DFT results

tetragonal Fe$_{5}$GaP (iron gallium phosphide) (space group P4/mmm) / r2SCAN / cell volume per atom: 12.4 Å3/atom
orthorhombic LaTiSb$_{3}$ (lanthanum titanium antimonide) (space group Pbcm) / r2SCAN+rVV10 / cell volume per atom: 26.6 Å3/atom
tetragonal Y-Zr-Ru compound YZr$_{2}$Ru$_{3}$ (space group P4/mmm) / r2SCAN / cell volume per atom: 18.1 Å3/atom
monoclinic C$_{6}$H$_{4}$S$_{4}$ (space group P2$_{1}$/c), external pressure of 4.5 GPa / rVV10 / cell volume per atom: 11.5 Å3/atom; vs expt.: C6H4S4 (P21/c) at ambient pressure: volume = 13.96 Å³/atom (150 K, diffraction)
monoclinic CuNiMnTe$_{3}$ (copper nickel manganese telluride) (space group P2$_{1}$/m) / r2SCAN+rVV10 / cell volume per atom: 23.0 Å3/atom
NaCuZrS3 (space group Cmcm) / r2SCAN / cell volume per atom: 19.6 Å3/atom
monoclinic KTl$_{2}$TcBr$_{8}$ (potassium thallium technetium bromide) (space group P2/m) / r2SCAN+rVV10 / cell volume per atom: 32.6 Å3/atom
cubic Pd-In compound Pd$_{3}$In$_{7}$ (space group Im$\bar{3}$m) / PBEsol / cell volume per atom: 21.0 Å3/atom